Reported measurements

When V3Rh5 (Amm2, Z = 2) is measured, the unit cell volume is 217.2 Å³. Researchers measured CeAlGe (LaPtSi-type tetragonal, I41md, Z = 4, single crystal, 250 K, single-crystal x-ray diffraction) and found that its unit cell volume is 271.7 Å³. When NaS (P-62m, 12 atoms per cell, X-ray rotation and powder photographs) is measured, the unit cell volume is 271.9 Å³. When V2Hf (cubic, Fd-3m, 24 atoms per cell) is measured, the unit cell volume is 402.9 Å³. When RhBiSe (pyrite type, P213, 12 atoms per cell, 298 K, ordered) is measured, the unit cell volume is 248 Å³. Researchers measured LaAgAs2 (P4/nmm, Z = 2, Guinier powder XRD) and found that its unit cell volume is 179.6 Å³. When Ca13Ge22Au50 (Im-3, Z = 2, 293 K, diffraction) is measured, the unit cell volume is 3157 Å³. When C10H7IN2O (P-1, 42 atoms per cell, 293 K, diffraction) is measured, the unit cell volume is 521 Å³.